Simulation summary

According to r2SCAN+U and HSE06, AgCoF5 (C2/c) has a total (electronic + ionic) dielectric constant of 7.0.
At the PBEsol+U level, Ru3Sr6O14 (P3, #143) shows a total (electronic + ionic) dielectric constant of 13.5.
According to r2SCAN+D3(BJ)-ATM, KIrSe2 (P-3m1) has a total (electronic + ionic) dielectric constant of 10.2.
At the r2SCAN+D3(BJ)-ATM level, Zn2GeO4 (I-42m, #121) shows a total (electronic + ionic) dielectric constant of 7.0. In the lab, Zn2GeO4 (R-3) shows a static permittivity of 7.02 (polycrystal, infrared dispersion analysis).
At the r2SCAN and r2SCAN+rVV10 level, Ga2CaSe4 (Cccm, #66) shows a total (electronic + ionic) dielectric constant of 11.7.
According to DFT (r2SCAN), LaCaBaSbO6 (P-1, #2) has a total (electronic + ionic) dielectric constant of 23.6.
According to r2SCAN and HSE06, Ag2ZnZr2F14 (C2/m) has a total (electronic + ionic) dielectric constant of 8.7.
At the r2SCAN and r2SCAN+rVV10 level, MoSe2 (P-6m2) shows a total (electronic + ionic) dielectric constant of 12.6. In the lab, MoSe2 (2H, P63/mmc) shows a static permittivity of 17.8 (in the basal plane, infrared reflectivity).
According to r2SCAN+D3(BJ)-ATM, BiAuRb2 (Cmcm, #63) (remark: doubtful) has a total (electronic + ionic) dielectric constant of 12.2.
According to r2SCAN+U, ScInW2O8 (P-3m1) has a total (electronic + ionic) dielectric constant of 24.7.
According to DFT (r2SCAN), BaLi2SiO4 (I-42m, #121) has a total (electronic + ionic) dielectric constant of 10.6.
According to r2SCAN and PBEsol+U, BiRuO4 (P21/c) has a total (electronic + ionic) dielectric constant of 77.7.
According to BLYP, wurtzite BeO (P63mc) has a total (electronic + ionic) dielectric constant of 7.5. In experiments on BeO (P63mc), the static permittivity is 6.5 (298 K).
According to DFT (r2SCAN), VCu3Te3Se (R3m, #160) has a total (electronic + ionic) dielectric constant of 10.2.
According to r2SCAN+D3(BJ)-ATM, C12H30I4N2 (C2/m, #12) (at 6 GPa) has a total (electronic + ionic) dielectric constant of 5.9.
At the r2SCAN and r2SCAN+rVV10 level, ZnCuAgSiTe4 (I-4, #82) shows a total (electronic + ionic) dielectric constant of 12.7.